Formula; Space group; Case; Method; Computed band gap [eV]; experiment
vaterite-type yttrium orthoborate; C2/c, No. 15; -; r2SCAN; 5.98; -
rhombohedral GaInN2; R3m, No. 160; -; revPBE+D3(BJ); 0.20; In0.5Ga0.5N (alloy, wurtzite, P63mc): band gap 1.75 eV (film, 295 K, optical absorption)
ZrCl; R-3m; -; HSE06; 0.00; -
trigonal TaWS2Se2; P3m1, No. 156; external pressure of 4 GPa; LDA (VWN); 0.00; -
tetragonal Ta2Si (ditantalum silicide); I4/mcm, No. 140; external pressure of 8 GPa; r2SCAN; 0.00; Ta2Si (I4/mcm) at ambient pressure: band gap 0 eV (metallic, no gap)
orthorhombic CaCdSb2; Pnma, No. 62; -; r2SCAN+rVV10; 0.00; -
tetragonal Ba2AgInTe4; I-42m, No. 121; -; HSE06; 1.76; -
orthorhombic Ti4B4H; Pmm2, No. 25; -; r2SCAN; 0.00; -